We ran r²SCAN + spin-orbit coupling on electrons in BiSb3S6 [P21/m] (remark: The undoped crystal's own electrons and holes change the coefficient by 10 μV/K or more up to 10¹⁸ per cm³ at 900 K, and the second set's often at heavier doping and lower temperature too. Those values hang on the gap, and on giving electrons and holes the same relaxation time. r2SCAN usually makes a gap too narrow. HSE06 gives these bands a gap of 1.24 eV) and found that its Seebeck coefficient at 600 K (doping 1e+18 per cm³) is -515 μV/K, its Seebeck coefficient at 600 K (doping 1e+19 per cm³) is -318 μV/K and its Seebeck coefficient at 600 K (doping 1e+20 per cm³) is -138 μV/K. When orthorhombic Ru2I5Br [Amm2] is calculated with r²SCAN+rVV10, the field gradient Vzz (Ru) is 14.0 ×10²¹ V/m², the field gradient's asymmetry (Ru) is 0.12, the quadrupole coupling size (Ru) is 156 MHz, the highest NQR line (Ru) is 46.6 MHz, the field gradient Vzz (Br) is -43.2 ×10²¹ V/m² and the field gradient's asymmetry (Br) is 0.11. When monoclinic Ca2CoWO6 [P2_1/c] is calculated with r²SCAN+U, the mean linear thermal expansion (100 K) is 4.4 ppm/K, the mean linear thermal expansion (200 K) is 8.0 ppm/K, the mean linear thermal expansion (300 K) is 9.6 ppm/K, the mean linear thermal expansion (400 K) is 10.3 ppm/K, the mean linear thermal expansion (500 K) is 10.7 ppm/K and the mean linear thermal expansion (700 K) is 11.2 ppm/K. We ran r²SCAN+U+rVV10 on monoclinic WF5 [C2/c] and found that its bulk over shear modulus is 2.40, its longitudinal sound speed is 2.58 km/s, its transverse sound speed is 1.33 km/s, its mean sound speed is 1.49 km/s, its Debye temperature is 186 K and its minimum lattice thermal conductivity is 0.51 W/(m K). We ran vdW-DF3-opt1 on Ti2NbSi3 [P-6m2] (on the lattice of Ti2NbAl3) and found that its density of states within about 0.2 eV of the Fermi level is 0.493 states/eV per atom. When LuAlCO [P63mc] is calculated with r²SCAN, the lowest optical phonon at the zone centre (negative if imaginary) is 75.64 cm⁻¹, the mean lattice thermal conductivity at 300 K is 21.66 W/(m K), the lattice thermal conductivity across the c axis at 300 K is 23.23 W/(m K) and the mean lattice thermal conductivity at 300 K with a single isotope of each element is 21.68 W/(m K). We ran LDA on monoclinic CuHgTlTe3 [Cm] and found that its shear modulus (Hill average) is 16.79 GPa, its Young's modulus (Hill average) is 45.13 GPa, its Poisson's ratio (Hill average) is 0.344, its longitudinal speed of sound in a polycrystal is 3.070 km/s, its transverse speed of sound in a polycrystal is 1.496 km/s and its elastic Debye temperature is 158.6 K. When rhombohedral SrLa2PbO6 [R-3] (lattice parameters set to SrLa2SnO6 values) is calculated with PBEsol0, the computed smallest direct gap is 5.611 eV. When Bi2Sn2O7(110) [Fd-3m] on a Cu2GeS3(010) [Cc] substrate is calculated with r²SCAN+rVV10, the shortest distance across is 1.78 Å. When a hydrogen interstitial defect in wurtzite-derived Mg2SbN3 is calculated with DD-RSH-CAM, the transition level above valence band (+1/0) is 3.28 eV and the transition level below conduction band (+1/0) is 0.04 eV. When triclinic ZnInGaTeS3 [P1] is calculated with r²SCAN+rVV10 and r²SCAN, the largest longitudinal e is 0.38 C/m², the largest longitudinal d is 5.2 pC/N, the largest shear d is 9.6 pC/N, the size of hydrostatic d is 1.1 pC/N, the largest longitudinal g is 62.7 mV m/N and the largest thickness coupling k2 is 1.8 %. We ran r²SCAN+rVV10 on monoclinic K4HCl2F [P2/m] and found that its formation energy is -1.93 eV/atom. When a ZrOS(110) [P2_13]/Sb2Se3(100) [Pnma] junction is calculated with r²SCAN+rVV10 with HSE06 band edges, the valence offset (film less substrate) is -0.94 eV and the conduction offset (film less substrate) is 1.20 eV. We ran BEEF-vdW on monoclinic Cu2AlGaI8 [C2] and found that its volume is 41.1 Å³/atom. We ran LDA on chalcopyrite CuAlSe2 [I-42d] (+2.25% uniaxial strain along [110], other dimensions held) and found that its energy relative to the unstrained cell is 4.074 meV/atom and its uniaxial stress, positive in tension is 2.762 GPa. When rhombohedral Rb2SrBe2H8 [R-3m] is calculated with HSE06, the computed band gap is 5.40 eV. We ran r²SCAN on YV6Ge6 [Immm] and found that its interband ε2 (0.5 eV) is 57, its interband ε2 (0.75 eV) is 50, its interband ε2 (1 eV) is 45, its interband ε2 (1.25 eV) is 33, its interband ε2 (1.5 eV) is 23 and its interband ε2 (2 eV) is 16. When BaNd2CoS5 [I4/mcm] is calculated with r²SCAN, the hole mass (in the ab plane) is 1.7 m_e and the hole mass (along c) is 1.7 m_e. We ran r²SCAN on trigonal SrGeTeO6 [P312] and found that its highest phonon frequency is 740 cm-1, its highest longitudinal phonon frequency at gamma is 740 cm-1, its mean phonon frequency is 396 cm-1, its Debye temperature of the mean phonon frequency is 759 K, its widest phonon gap is 50 cm-1 and its zero point energy is 73.6 meV/atom. When orthorhombic Rb4OF2 [Pbam] is calculated with r²SCAN+rVV10, the nearest neighbours (Rb–O) is 2.65 Å and the nearest neighbours (Rb–F) is 2.83 Å. We ran r²SCAN+rVV10 on trigonal Cs3Ag2CdCl9 [P-3m1] and found that its plasma frequency is 1.65 eV, its rms Fermi velocity is 3.49 ×10⁵ m/s, its resistivity times mean free path is 68.8 ×10⁻¹⁶ Ω m², its lowest plasma frequency is 1.40 eV, its highest plasma frequency is 1.76 eV and its resistivity times mean free path along best axis is 61.6 ×10⁻¹⁶ Ω m². When tetragonal YSi2 is calculated with r²SCAN, the plasma frequency is 5.55 eV, the rms Fermi velocity is 7.44 ×10⁵ m/s, the resistivity times mean free path is 12.5 ×10⁻¹⁶ Ω m², the lowest plasma frequency is 5.14 eV, the highest plasma frequency is 6.30 eV and the resistivity times mean free path along best axis is 10.4 ×10⁻¹⁶ Ω m². When NaNiPdO4 [Imma] is calculated with r²SCAN+U, the site moments (Ni) is 1.07 μB. We ran PBEsol on sphalerite ZnSe (under uniaxial strain of +2.25% in the [110] direction) (remark: without LO-TO splitting) and found that its highest zone-center phonon is 208 cm-1. Measurements on unstrained ZnSe (zinc blende, F-43m) find a highest zone-centre phonon of 205 cm⁻¹ (powder, 300 K, Raman scattering).